Computed values

Q: What does r2SCAN give for B2 MoW?
A: The V/N is 15.8 Å³/atom.

Task: estimate the PBEsol result for Y2Ir2MgAl (Pmma) (1 + 1 superlattice).
Answer: calculated bandgap energy 0.00 eV

Q: What does MACE-MPA-0 (machine-learned potential) give for ZnTe (F-43m) (-1.5% biaxial strain in the (110) plane, other dimensions held)?
A: The strain energy is 4.715 meV atom⁻¹ and the direction-averaged in-plane stress σip (positive for tension) is -1.744 GPa.

Q: What does a symmetry test for polarity (on r2SCAN's structure) give for GeF2 (P212121)?
A: The intrinsic ferroelectric switching field Esw is 0.0 MV/cm.

Q: What does r2SCAN+D4 give for SiSCl2 (#12)?
A: The V/N is 27.0 Å³/atom.

Q: What does LDA give for a nanosheet of Janus SnSSe (3 layers)?
A: The cleaving energy is 0.20 J/m².

As measured, NdB6 (Pm-3m) has a formation enthalpy of -327 kJ/mol (at 298 K).
Task: estimate the PBE result for NdB6 (neodymium boride) (#221).
Answer: ΔEf -0.47 eV per atom

Task: estimate the HSE06 result for NaYCu2O4 (sodium yttrium copper oxide) (#123).
Answer: magnetic moment per atom 0.00 μ_B/atom

Task: estimate the PBEsol result for KGaAl intermetallic (#129).
Answer: electron-phonon resistivity at 300 K 47.5 μΩ-cm

Task: estimate the r2SCAN+rVV10 result for the (001) surface of CuAlSiSe4 (I222).
Answer: surface ionization potential (semilocal DFT) 5.36 eV and surface electron affinity (semilocal DFT) 3.78 eV

Task: estimate the PBEsol result for Hf2TiC3 (hafnium titanium carbide) (#164).
Answer: C33 473.6 GPa, C44 193.7 GPa, Drude ħω_p (rms average over x, y and z) 3.578 eV, basal-plane Drude plasma energy ħω_p 3.530 eV, unscreened plasma frequency along c 3.672 eV and ρ0λ averaged over transport directions 25.14 10⁻¹⁶ Ω m²

When BaCdS2 (Pnma) is measured, the volume is 26.38 Å³/atom (diffraction).
Task: estimate the HSEsol result for BaCdS2 (barium cadmium sulfide) (#122).
Answer: V/N 27.1 Å³/atom

Q: What does r2SCAN+rVV10 give for VZr2CN2 (#156) (on the lattice of Ti2VCN2)?
A: The average DOS within approximately ±0.2 eV of the Fermi level is 0.302 states/eV per atom.

Q: What does PBEsol+DMFT at 600 K, paramagnetic give for CrBa3SbO3 (#176) (double counting: following, kelvin: 600)?
A: The DMFT gap in the paramagnetic phase is 0.4 eV, the largest long-lived local moment along one axis in paramagnetic DMFT is 2.8 μ_B and the largest instantaneous local magnetic moment along one axis from DMFT is 2.94 μ_B.

Task: estimate the PBEsol result for MgGeN2 (#166) (-0.8% uniaxial strain along [0001]).
Answer: bulk modulus K 203 GPa

Q: What does PBE give for Li2Pd2Sb (lithium palladium antimonide) (#166)?
A: The ΔEf is -0.57 eV per atom.

Q: What does r2SCAN give for rock salt SnP?
A: The V/N is 21.4 Å³/atom.

Q: What does BSE on r2SCAN give for (H3O)NO3 (R3)?
A: The X-ray linear dichroism (XLD) at the nitrogen K edge is 21.891 Mb and the redshift of the first nitrogen K-edge peak from the conduction band onset by the Bethe-Salpeter equation is 7.1 eV.

Q: What does r2SCAN+rVV10 give for CsMnSb2 (I4/mmm)?
A: The V/N is 34.2 Å³/atom.

Task: estimate the PBE result for Co3PtNi8 (C2/m).
Answer: magnetic moment per atom 0.88 μ_B/atom

Task: estimate the r2SCAN+rVV10 result for Hg2UO4 (mercury uranium oxide) (#12).
Answer: V/N 15.2 Å³/atom

Q: What does r2SCAN+rVV10 give for TcK2OCl4 (#123)?
A: The calculated density is 2.89 g/cm^3, the decomposition energy ΔEd (compound minus competing phases) is 43 meV atom⁻¹ and the atomisation energy per atom is 3.89 eV per atom.

Q: What does PBEsol+DMFT at 600 K with J = 0.6 eV and a fixed double counting, paramagnetic give for YCrFeSi2 (I-4m2) (j: 0.6, double counting: fixed, kelvin: 600)?
A: The DMFT gap in the paramagnetic phase is 0.0 eV, the largest long-lived local moment along one axis in paramagnetic DMFT is 1.8 μ_B and the largest instantaneous local magnetic moment along one axis from DMFT is 2.54 μ_B.

Task: estimate the PET-OMat-S+D3(BJ) (machine-learned potential) result for a nanosheet of WSSe (#160) (4 layers).
Answer: cleaving energy 0.53 J/m²